Simulation summary

MgFe₃B₈O₁₆ (C2, No. 5); r2SCAN+U; V/N: 8.1 Å³/atom
LaAuZn (Pnma, No. 62); PBE, from the elastic constants; compressional wave speed in the polycrystal: 3.10 km/s; S-wave velocity V_S of the polycrystalline aggregate: 1.48 km/s; Θ_D (elastic): 171 K
ordered CuI₀.₅Br₀.₅ (P3m1, No. 156); HSE06; calculated minimum direct band gap: 2.42 eV
KSi₂BO₆ (P1, No. 1); r²SCAN; crystal density: 2.64 g/cc; energy above the convex hull of competing phases: 58 meV/atom; cohesive energy: 6.14 eV per atom
strontium magnesium tungstate (I4/m, No. 87); a calculation of effective masses (r2SCAN on HSE06's structure, without spin-orbit coupling); lowest hole effective mass in any crystal direction: 1.37 m₀; effective hole mass m_h* along the direction of largest mass: 3.18 m₀; energy separation to the next band at the valence band maximum: 0.25 eV; minimum energy separation to the next conduction band for states near the CBM: 0.35 eV; minimum splitting between the top two valence bands near the VBM: 0.00 eV
Hf₉Re₄Al (P6₃/mmc, No. 194); r²SCAN; net spin moment: 0.00 Bohr magnetons per atom
In₂GaN₃ (P3̄m1, No. 164), +3% equibiaxial strain in (0001); GFN1-xTB (tight binding) (remark: without LO-TO splitting); top zone-centre optical mode: 345 cm-1
soda ash (C2/m, No. 12); HSE06; calculated minimum direct band gap: 6.06 eV
rocksalt magnesium sulphide; r²SCAN; calculated band gap: 3.45 eV
RuRh (R3̄m, No. 166); PBEsol; in-plane ρλ product: 3.782 10⁻¹⁶ Ω m²; ρ_0λ along c: 4.776 10⁻¹⁶ Ω m²
PtCuAl (P3m1); PBEsol; heat of formation: -0.34 eV per atom
tantala (Cmmm, No. 65), (010) surface plane, film thickness 12.9 Å; PBE (remark: doubtful: it includes the strain energy of another functional's geometry); E_surf: 0.51 J m-2
YPd (Pm3̄m, No. 221); PBE; calculated band gap: 0.00 eV
Cd₃Sb₂ (P4₂/nmc, No. 137); r2SCAN+rVV10; crystal density: 6.36 g/cc; energy above the convex hull of competing phases: 22 meV/atom; cohesive energy: 1.96 eV per atom; vs experiment: Cd3Sb2 (monoclinic): density 7.07 g/cm³
Ba₄Bi₃ (I4̄3d, No. 220); r²SCAN; V/N: 43.5 Å³/atom; vs experiment: volume 41.94 Å³/atom (diffraction)
NaZr₂TiN₄ (Cmmm, No. 65); PBEsol, at 300 K with vibrations; finite-temperature volume V at room temperature (DFT-PBEsol, vibrations included): 11.33 Å³/atom